Computed values

Pt2Co8WMo (P-4m2), 1 + 1 superlattice by AM05 (remark: doubtful) => net magnetization 0.65 μ_B/atom
Cr3H3SiCO6 (P-3) by r²SCAN+U+rVV10 => net magnetization 0.00 μ_B/atom
RhNi6Zr2 (C2/m) by r²SCAN => net magnetization 0.12 μ_B/atom
Pu3IBr7 (Cm) by r²SCAN+rVV10 => net magnetization 1.45 μ_B/atom
InSbO3 (P-43m) by r²SCAN+rVV10 => net magnetization 0.00 μ_B/atom
VSnGe2 (Pmc21), on the lattice of SnSiGe2 by MGGAC => net magnetization 0.46 μ_B/atom
MgNi2Cl6 (C2/m) by r²SCAN+U+rVV10 => net magnetization 0.00 μ_B/atom
AgNi2RuO6 (R3) by r²SCAN+U => net magnetization 0.10 μ_B/atom
Ni6TiGe6(10-11) slab (P6/mmm), 7.5 Å film by r²SCAN => net magnetization 0.00 μ_B/atom
CaCu5-type Co5La by revTPSS => net magnetization 1.19 μ_B/atom; vs observed: saturation moment per atom 1.41 μB (4.2 K, magnetization)
Sr2RuSbO6 (P21/c) by r²SCAN => net magnetization 0.00 μ_B/atom
Al2Ti3O (P4132) by r²SCAN => net magnetization 0.00 μ_B/atom
Zn2V3O8 (R-3m) by r²SCAN+U => net magnetization 0.00 μ_B/atom
MgCu6O8 (Fm-3m) by r²SCAN => net magnetization 0.13 μ_B/atom
CrCo2PdN (P4/mmm) by r²SCAN => net magnetization 1.27 μ_B/atom
PbCu2(TeO3)2Cl2 (P21) by r²SCAN+U => net magnetization 0.00 μ_B/atom
HgCr2N (Pmmn) by OFR2 => net magnetization 0.59 μ_B/atom
V3Na2Br8 (R-3m) by r²SCAN+U+rVV10 => net magnetization 0.00 μ_B/atom
HfNa3F8 (Cmcm) by r²SCAN => net magnetization 0.00 μ_B/atom
KNa2CdBiO (Cmcm) by r²SCAN+rVV10 => net magnetization 0.00 μ_B/atom
RuCo3Ta2 (R-3m) by r²SCAN => net magnetization 0.79 μ_B/atom
CuNi2Mo (I4/mmm), on the lattice of MoPd2Cu by r²SCAN => net magnetization 0.32 μ_B/atom
TiCoPtZn (F-43m), on the lattice of TiCoNiZn by LDA => net magnetization 0.00 μ_B/atom
RhCaO3 (Pnma) by r²SCAN (remark: the magnetic order is undecided) => net magnetization 0.00 μ_B/atom
chalcopyrite ZnGeSb2 (I-42d) by r²SCAN+rVV10 => net magnetization 0.00 μ_B/atom
Y3Gd2CaNaO5Br2Cl4 (Cm) by HSE06 => net magnetization 0.00 μ_B/atom
Ga4MnO8 (C2/m) by r²SCAN (remark: the magnetic order is undecided) => net magnetization 0.23 μ_B/atom
Fe5Ti6Ge (Immm) by r²SCAN => net magnetization 0.22 μ_B/atom
ZnMn4S8 (R-3m) by r²SCAN => net magnetization 0.33 μ_B/atom
Bi3AsS3 (R3m) by r²SCAN+D4 => net magnetization 0.00 μ_B/atom
Mn2CoMg (F-43m) by PBEsol+SOC (remark: not the ground state) => net magnetization 1.90 μ_B/atom
AlMgBa6 (I4/mmm) by r²SCAN => net magnetization 0.00 μ_B/atom